First-principles data

We ran DFT (r2SCAN) on Nb12Rh3Ir [Pmmm] and found that its states at the Fermi level per eV per atom of its element (Nb 4d) is 0.55, its states at the Fermi level per eV per atom of its element (Rh 4d) is 0.41 and its states at the Fermi level per eV per atom of its element (Ir 5d) is 0.27.

We ran r²SCAN+rVV10 on C16H36Ag2N8O8 [P-1] and found that its nearest neighbours (O–H) is 0.98 Å, its nearest neighbours (C–H) is 1.09 Å, its nearest neighbours (C–O) is 1.26 Å, its nearest neighbours (C–N) is 1.46 Å and its nearest neighbours (Ag–O) is 2.35 Å.

We ran MACE-MPA-0 (machine-learned potential) on La2AuZn [#6] (remark: doubtful) and found that its lowest optical phonon at the zone centre (negative if imaginary) is 59.36 cm⁻¹.

We ran DFT (r2SCAN) on CaRh3SnGe [#187] and found that its interband ε2 (3 eV) is 7.8 and its interband ε2 (5 eV) is 7.0.

We ran DFT (r2SCAN) on Hf4SnC2Sb [#187] and found that its mean Bader basin volume (Hf) is 13.6 Å³, its mean Bader basin volume (Sn) is 28.0 Å³, its mean Bader basin volume (C) is 14.5 Å³ and its mean Bader basin volume (Sb) is 27.2 Å³.

We ran DFT (PBEsol) on Ga3BAs4 [#8] and found that its volume is 20.4 Å³/atom.

We ran DFT (r2SCAN) on SC16 GaAs (+2% uniaxial strain along [110]) and found that its energy relative to the unstrained cell is 3.087 meV/atom and its uniaxial stress, positive in tension is 2.354 GPa.

When Y3Ir2In4 [#174] is calculated with DFT (r2SCAN), the formation energy is -0.77 eV/atom.

We ran DFT (r2SCAN) on Sr2TmTaO6 [P21/c] and found that its elastic constant (C44) is 87.8 GPa, its elastic constant (C55) is 80.9 GPa, its elastic constant (C66) is 95.7 GPa, its elastic constant (C15) is -1.2 GPa, its elastic constant (C25) is 4.8 GPa and its elastic constant (C35) is -5.6 GPa.

We ran DFT (r2SCAN) on AlVO4 [#12] and found that its highest phonon frequency is 1076 cm-1, its highest longitudinal phonon frequency at gamma is 1076 cm-1, its mean phonon frequency is 457 cm-1, its Debye temperature of the mean phonon frequency is 876 K, its widest phonon gap is 0 cm-1 and its zero point energy is 84.9 meV/atom.

We ran rVV10 on HfSn2S5Se [#8] (-3% uniaxial strain along [001]) and found that its lowest optical phonon at the zone centre (negative if imaginary) is 35.15 cm⁻¹.

We ran DFT (r2SCAN) on chalcopyrite CuGaSe2 [#122] and found that its formation energy is -0.57 eV/atom. In experiments on it, the formation enthalpy is -316.6 kJ/mol.

We ran a hybrid's calculation of manganese's light (HSE06 ΔSCF on r²SCAN+U's structure, scaled to measurement) on CaCO3 [#2] and found that its energy of Mn²⁺'s emission is 2.061 eV.

We ran DFT (r2SCAN) on CaGe2O5 [#2] and found that its rms displacement at 298 K (O, a) is 0.075 Å, its rms displacement at 298 K (O, b) is 0.075 Å and its rms displacement at 298 K (O, c) is 0.080 Å.

We ran hybrid DFT (HSE06) on Fr3Na2F5 [#139] and found that its computed band gap is 6.54 eV.

We ran v2-sregTM on ZnSnAs2 [R3m] and found that its density of states within about 0.2 eV of the Fermi level is 0.043 states/eV per atom.

When substitutional promethium on the yttrium site (Pm_{Y}) in Y3ScO6 [#206] (in the growth that favours it most) is calculated with r²SCAN with HSE06 band edges, the formation energy with Fermi level at valence band top (charge 0) is 0.36 eV, the formation energy with Fermi level at valence band top (charge -1) is 5.40 eV and the formation energy with Fermi level at valence band top (charge -2) is 10.61 eV.

We ran DFT (r2SCAN) on Mg2AgIn [#139] and found that its volume is 20.2 Å³/atom.

When PtTeS on WS2 is calculated with r²SCAN+rVV10 with HSE06 band edges (remark: this method failed a lab check: barrier for holes), the hole barrier from the lower sheet into the upper is 0.600 eV.

We ran rev-vdW-DF2 on ordered Zr0.5Ti0.5Te2 [#10] and found that its volume is 28.1 Å³/atom.

When Ba2NF [#166] is calculated with r²SCAN+D4, the lowest optical phonon at the zone centre (negative if imaginary) is 56.71 cm⁻¹.

When a hafnium–oxygen divacancy (v_{Hf}–v_{O}) in o-HfO2 [#29] is calculated with hybrid DFT (HSE06), the transition level above valence band (-2/-3) is 5.13 eV and the transition level below conduction band (-2/-3) is 0.95 eV.

When a tellurium antisite on the germanium site (Te_{Ge}) in Ag2GeTeS2 [#44] (in the growth that favours it most) is calculated with r²SCAN+rVV10 with HSE06 band edges, the formation energy with Fermi level in mid gap is 1.41 eV.

When holes in AuInS [P21/c] is calculated with r²SCAN + spin-orbit coupling (remark: The undoped crystal's own electrons and holes change the coefficient by 10 μV/K or more up to 10¹⁸ per cm³ at 900 K, and the second set's often at heavier doping and lower temperature too. Those values hang on the gap, and on giving electrons and holes the same relaxation time. r2SCAN usually makes a gap too narrow. HSE06 gives these bands a gap of 1.37 eV), the highest power factor over relaxation time (300 K) is 20 ×10¹⁰ W/(m K² s), the highest power factor over relaxation time (600 K) is 47 ×10¹⁰ W/(m K² s) and the highest power factor over relaxation time (900 K) is 63 ×10¹⁰ W/(m K² s).

When ThI2Cl2 [#12] is calculated with r²SCAN+rVV10, the electron effective mass is 6.40 m_e.

We ran DFT (r2SCAN) on MoO3 [#33] and found that its highest polar longitudinal frequency is 1029 cm-1.

We ran DFT (r2SCAN) on MgPt5As [#123] and found that its elastic constant (C11) is 290 GPa, its elastic constant (C12) is 179 GPa, its elastic constant (C13) is 151 GPa, its elastic constant (C33) is 284 GPa, its elastic constant (C44) is 79.6 GPa and its elastic constant (C66) is 114 GPa.

When substitutional chlorine on the oxygen site (Cl_{O}) in corundum (Al2O3) (in the growth that favours it most) is calculated with r²SCAN with HSE06 band edges (remark: further charges may be stable), the formation energy with Fermi level in mid gap is 3.11 eV.

We ran DFT (r2SCAN) on a (101)-oriented surface of DyPS4 [#142] (terminated by 3 S over Dy2S2) (remark: 4f levels left out) and found that its tensile surface stress averaged over directions is 0.2 N/m.

We ran r²SCAN + spin-orbit coupling on pyrite-type PdN2 (remark: The undoped crystal's own electrons and holes change the coefficient by 10 μV/K or more up to 10²⁰ per cm³ at 300 K, up to 10²¹ at 600 K and up to 10²¹ at 900 K, and the second set's often at heavier doping and lower temperature too. Those values hang on the gap, and on giving electrons and holes the same relaxation time. r2SCAN usually makes a gap too narrow. HSE06 gives these bands a gap of 0.16 eV) and found that its undoped conductivity over relaxation time (300 K) is 41 ×10¹⁸ per Ω m s, its undoped conductivity over relaxation time (600 K) is 110 ×10¹⁸ per Ω m s and its undoped conductivity over relaxation time (900 K) is 170 ×10¹⁸ per Ω m s.

We ran hybrid DFT (HSE06) on Cs2NaAlBr6 [#164] and found that its computed least direct gap is 4.42 eV and its computed band gap with spin-orbit coupling is 4.39 eV.

When YPd4Cu2Si [#166] is calculated with WC, the density of states within about 0.2 eV of the Fermi level is 0.471 states/eV per atom.